Crystal; Symmetry; System; Functional; Remark; Result; observed
LaTiSbO₆; P-31c; -; r²SCAN; -; "electric field gradient Vzz at O 6.01 ×10²¹ V/m²; asymmetry parameter of the electric field gradient at O 0.36; unsigned quadrupole coupling constant (QCC) of O 3.72 MHz; highest-frequency O NQR line 1.09 MHz"; -
NaSbO2; C2/c; -; GGA-PBEsol; doubtful; ε(0) 15.2; -
zincblende Si₀.₅Ge₀.₅; F-43m; Hᵢ–As_Si complex, an ordered alloy; HSE; "As_Si–H_i(0) can rearrange into a lower defect; As_Si–H_i can rearrange into a lower defect"; net spin moment at charge 0 0 Bohr magnetons; -
LiCa7Ge3H3; Pnma; interstitial Ge; r2SCAN with HSE06 band edges; -; PL band width W(300 K) for electron capture by the +1 state 0.28 eV; -
IrAuSb₄; P2₁/c; -; r²SCAN; -; "minimum Ir–Sb interatomic distance 2.62 angstrom; minimum Au–Sb interatomic distance 2.75 angstrom"; -
FePd₆Cu; P4/mmm; -; r²SCAN; -; "electric field gradient Vzz at Fe -0.86 ×10²¹ V/m²; asymmetry parameter of the electric field gradient at Fe 0.00; electric field gradient Vzz at Cu 0.49 ×10²¹ V/m²; asymmetry parameter of the electric field gradient at Cu 0.00; unsigned quadrupole coupling constant (QCC) of Cu 2.59 MHz; highest-frequency Cu NQR line 1.29 MHz"; -
Y₂Zr₃Sn₄; P2₁/c; -; r²SCAN; -; ρλ figure of merit along the worst transport axis 40.0 ×10⁻¹⁶ Ω m²; -
Ag₂AlSbTe₄; I-4; -; r2SCAN+rVV10; -; "energy above the ground-state hull 121 meV atom⁻¹; energy of cohesion 2.99 eV per atom; theoretical density 5.44 g/cm^3; ΔHf (incl. SOC) -0.125 eV per atom"; -
NdCuOTe; P4/nmm; -; r²SCAN; 4f levels left out; "band gap pressure coefficient 23.3 meV/GPa; theoretical band gap volume deformation potential -1.73 eV; theoretical slope of the minimum direct gap vs. ln(V/V0) 2.10 eV; inverse volume compressibility 74.5 GPa"; -
YHf₄N₆; Cmcm; -; r²SCAN; -; "daylight transmittance of a 10 nm film 86 %; hyperbolic bandwidth 0.29 eV; interband ε2 averaged over 800–2500 nm 9.1"; -
GeP2; Pbam; -; r2SCAN+rVV10; -; "energy above the ground-state hull 3 meV atom⁻¹; energy of cohesion 3.73 eV per atom; theoretical density 3.50 g/cm^3"; -
a-SiO₂ with a Ba₃Re overlayer; -; -; r2SCAN with HSE06 band edges; "a learned potential made the glass; doubtful"; EF − Ev at the interface 6.56 eV; -
C₁₇H₁₅NO₄; P1; at 3 GPa; HSE06+D3; -; "length of lattice vector a 5.844 angstrom; unit-cell edge length b 7.301 angstrom; c 7.514 angstrom; theoretical density 1.632 g/cm^3; average distance from each atom to its closest neighbor 1.119 angstrom; minimum first-shell coordination distance d_min of O 0.973 angstrom"; C17H15NO4 (P1): a = 6.472, b = 7.728, c = 7.996 Å (single crystal, 293.15 K, single-crystal X-ray diffraction, on the paper's own axes)
magnesium fluoride (101)–titanium(0001) interface; -; -; r2SCAN+rVV10; this method failed a lab check: a work of adhesion's change between two substrates; "separation work 1.15 J m-2; metal–substrate work of adhesion Wa (not exceeding 2σ_metal) 1.15 J m-2; contact angle 121 degrees"; -
BeSiSb₂; I-42d; holes; HSE06+SOC; -; "Seebeck coefficient at 600 K and a carrier concentration of 1e+18 cm⁻³ 493 μV/K; Seebeck coefficient at 600 K and a carrier concentration of 1e+19 cm⁻³ 300 μV/K; Seebeck coefficient at 600 K and a carrier concentration of 1e+20 cm⁻³ 134 μV/K"; -
MoZn₅; Cmmm; -; r²SCAN; -; ρλ figure of merit along the worst transport axis 22.1 ×10⁻¹⁶ Ω m²; -
Ag3MnSc3S8; R-3m; -; r2SCAN+SOC; -; "magnetocrystalline anisotropy constant 0.020 MJ/m³; E_MAE 0.037 meV per magnetic atom"; -
K₂ZrGe₂O₇; C2/c; Al_Ge; r2SCAN with HSE06 band edges; further charges may be stable; PL band width W(300 K) for electron capture by the 0 state 0.78 eV; -
NiSiP₂; P-4m2; +1% biaxial strain in the (001) plane; GAM; -; cell volume per atom 17.0 A^3/atom; -
CaLa3Co2O8; Cm; -; r2SCAN+U and HSE06; -; elastic modulus c46 1.8 GPa; -
Ag₃Te₂; P4mm; -; HSE; -; lowest zone-centre optic mode frequency (negative when imaginary) 47.66 1/cm; -
P6/mmm SrPd5(0001) on C2/c Al2Ge2O7(11-1); -; -; r2SCAN+rVV10 with HSE06 band edges; this method failed a lab check: a barrier's change between two metals on one substrate; "Ec − EF at the interface 1.49 eV; EF − Ev at the interface 4.17 eV"; -
SrTe3O8; P42/m; -; r²SCAN; -; "energy above the ground-state hull 0.0 meV atom⁻¹; energy of cohesion 4.15 eV per atom; theoretical density 6.21 g/cm^3; ΔHf (incl. SOC) -1.518 eV per atom"; -
BaIr₂O₆; P-31m; -; GW (G₀W₀@HSE06); -; theoretical bandgap energy 1.61 eV; -
Cu2BeSnSe4; I-4; interstitial H, in the growth that favours it most; r2SCAN with HSE06 band edges; -; formation energy (EF = Eg/2) 1.68 eV; -
GdScO₃; Pnma; -; r²SCAN; -; specific heat (300 K) 0.404 J g⁻¹ K⁻¹; -
K₃NpTi₂Te₆; C2/m; -; r2SCAN+rVV10; -; "electron effective mass along [010] 0.41 m0; effective mass of electrons at an angle of 5° to the crystallographic a axis 0.60 m0; conduction-band effective mass at 5° from the normal to the (001) plane 2.7 m0"; -
Nb₂S₉(01-1) surface; P-1; 3 S termination above S; r2SCAN+rVV10; -; average surface stress (fxx + fyy)/2 (positive in tension) 0.0 N/m; -
Cs2PdF6; P-3m1; at 5 GPa; GGA-PBEsol; -; "lowest zone-centre optic mode frequency (negative when imaginary) 77.13 1/cm; mean high-frequency relative permittivity 3.023; n∞ (orientational average) 1.739; refractive index difference ne − no -0.029"; -
Ni₂RuS₄; Imma; Mössbauer hyperfine parameters of 99Ru; r²SCAN; -; "isomer shift at Ru nuclei with respect to a metallic Ru absorber -0.38 mm/s; Ru quadrupole coupling constant -0.63 mm/s; electric field gradient Vzz at Ru -8.09 ×10²¹ V/m²; asymmetry parameter of the electric field gradient at Ru 0.45"; -
Ti₄ZnGa₃(111) surface; Fmmm; a half layer of Zn termination above Ti; r²SCAN; -; work function 3.96 eV; -
Cs₂Ag; P2₁/m; spin-orbit: if heavy; r2SCAN with the coupling to phonons; -; γ (r2SCAN, with SOC correction if any) 4.62 mJ/(mol K²); -